Simulation summary

compound; symmetry; system; method; result; measured
LaAuS (lanthanum gold sulfide); R3̄m, rhombohedral; -; r²SCAN+rVV10; "energy above the ground-state hull 134 meV per atom; crystal binding energy relative to isolated atoms 5.32 eV atom⁻¹; density of states at the Fermi level 0.33 per eV per atom; Sommerfeld parameter γ from the bare DOS at EF 2.31 mJ/(mol K²); mass density 7.97 g/cm3; ΔHf (incl. SOC) -1.607 eV atom⁻¹"; -
MgCu2Ge; Cmcm; -; r2SCAN meta-GGA; "energy above the ground-state hull 109 meV per atom; crystal binding energy relative to isolated atoms 3.39 eV atom⁻¹; density of states at the Fermi level 0.33 per eV per atom; Sommerfeld parameter γ from the bare DOS at EF 3.16 mJ/(mol K²); mass density 6.19 g/cm3"; -
FeCoGeSi; P21; -; r2SCAN meta-GGA; "energy above the ground-state hull 146 meV per atom; crystal binding energy relative to isolated atoms 4.63 eV atom⁻¹; density of states at the Fermi level 0.30 per eV per atom; Sommerfeld parameter γ from the bare DOS at EF 2.84 mJ/(mol K²); mass density 7.78 g/cm3"; -
monoclinic NbAlO₄; -; -; r2SCAN meta-GGA; "frequency of the lowest Γ-point optical mode (negative values denote imaginary frequencies) 125.5 1/cm; mean linear expansion coefficient α at 300 K 3.127 ×10⁻⁶ K⁻¹; Grüneisen constant γ at 300 K 0.742; heat capacity at constant pressure (300 K) 104.40 J/(mol K); entropy S at T = 298.15 K 87.78 J/(mol K)"; heat capacity 98.88 J/(mol K) (polycrystal, 273 K, DSC)
Pd₂VSe₆ (palladium vanadium selenide); C2/m, monoclinic; -; r²SCAN+rVV10; "energy above the ground-state hull 41 meV per atom; crystal binding energy relative to isolated atoms 3.80 eV atom⁻¹; density of states at the Fermi level 0.37 per eV per atom; Sommerfeld parameter γ from the bare DOS at EF 7.92 mJ/(mol K²); mass density 6.65 g/cm3"; -
Eu-Cd-Pb compound EuCdPb; P6₃mc, hexagonal; -; r2SCAN meta-GGA; "energy above the ground-state hull 0.0 meV per atom; crystal binding energy relative to isolated atoms 2.59 eV atom⁻¹; density of states at the Fermi level 0.13 per eV per atom; Sommerfeld parameter γ from the bare DOS at EF 0.96 mJ/(mol K²); mass density 8.99 g/cm3; ΔHf (incl. SOC) -0.579 eV atom⁻¹"; -
Nb₂MoO₆ (niobium molybdenum oxide); P2/c, monoclinic; -; r²SCAN+U; "phonon entropy at 50 K 8.1 J/(mol K); phonon entropy at 100 K 34.2 J/(mol K); phonon entropy at 200 K 99.9 J/(mol K); phonon entropy at 298 K 160.2 J/(mol K); phonon entropy at 600 K 295.2 J/(mol K); phonon entropy at 1000 K 404.1 J/(mol K)"; -
Sc-Ag-Zn compound Sc₂AgZn; Cmcm, orthorhombic; -; r2SCAN meta-GGA; "energy above the ground-state hull 6 meV per atom; crystal binding energy relative to isolated atoms 3.43 eV atom⁻¹; density of states at the Fermi level 0.68 per eV per atom; Sommerfeld parameter γ from the bare DOS at EF 6.44 mJ/(mol K²); mass density 5.68 g/cm3"; -
TiNb3Co7Pt; R3m; -; PBEsol+DMFT; Sommerfeld parameter γ 57.70 mJ/(mol K²); -
KSnC₂O₄F; P2₁/c, monoclinic; -; r²SCAN+rVV10; "phonon entropy at 50 K 26.1 J/(mol K); phonon entropy at 100 K 73.8 J/(mol K); phonon entropy at 200 K 151.2 J/(mol K); phonon entropy at 298 K 207.9 J/(mol K); phonon entropy at 600 K 329.4 J/(mol K); phonon entropy at 1000 K 432.0 J/(mol K)"; -
Ca₂Ni₃CuSb₄ (calcium nickel copper antimonide); P4̄m2, tetragonal; -; r2SCAN meta-GGA; "energy above the ground-state hull 45 meV per atom; crystal binding energy relative to isolated atoms 3.74 eV atom⁻¹; density of states at the Fermi level 0.42 per eV per atom; Sommerfeld parameter γ from the bare DOS at EF 9.8 mJ/(mol K²); mass density 6.68 g/cm3; ΔHf (incl. SOC) -0.516 eV atom⁻¹"; -
Ru-Co-Ni compound Ru₃Co₃Ni; I4mm, tetragonal; biaxial ε∥ = -4.5%, (001) plane; PBEsol+DMFT; Sommerfeld parameter γ 36.841 mJ/(mol K²); -